{"formula": "C10H4F5O2 (P-1, 42 atoms per cell, 203 K, diffraction)", "source": "measured", "unit cell volume": "485 Å³, or 11.55 Å³ per atom"}
{"formula": "Ti2SC (P63/mmc, Z = 2, 300 K, powder XRD)", "source": "measured", "unit cell volume": "99.57 Å³, or 12.45 Å³ per atom"}
{"formula": "La3VPbO8 (Cmcm, Z = 4, 100 K, diffraction)", "source": "measured", "unit cell volume": "829 Å³, or 15.94 Å³ per atom"}
{"formula": "Mn2Sn (filled NiAs (B8) type, P63/mmc, Z = 2, Mn-saturated at 475 C, X-ray diffraction)", "source": "measured", "unit cell volume": "91.65 Å³, or 15.28 Å³ per atom"}